DFT results

hybrid DFT (HSE06) predicts that Cs₅P₅Se₁₂ in P4̄, No. 81 has a computed band gap of 2.21 eV. In the lab, it shows an optical gap of 2.17 eV (approximate absorption edge). DFT (r2SCAN) gives Ca₃Se₂S in Immm, No. 71 a computed band gap of 2.55 eV. hybrid DFT (HSE06) gives Ba₃SrO₈ in Fmmm, No. 69 a computed band gap of 3.93 eV. hybrid DFT (HSE06) gives Li₃SmDy₂S₆ in C2/m, No. 12 (remark: 4f levels left out) a computed band gap of 2.79 eV. hybrid DFT (HSE06) gives Sn₄SeS₃ in Cm, No. 8 a computed band gap of 1.14 eV. Measurements on SnS0.75Se0.25 (alloy, orthorhombic, Pnma) find a smallest direct gap of 1.2 eV (film, UV-Vis transmission). hybrid DFT (HSE06) predicts that K₂NiVS₄ in Fddd, No. 70 has a computed band gap of 1.88 eV. r2SCANh gives Mg₇Zn₄SnO₁₂ in P3m1, No. 156 a computed band gap of 1.73 eV. hybrid DFT (HSE06) gives FrMnF₄·2H₂O in C2/c, No. 15 a computed band gap of 4.13 eV.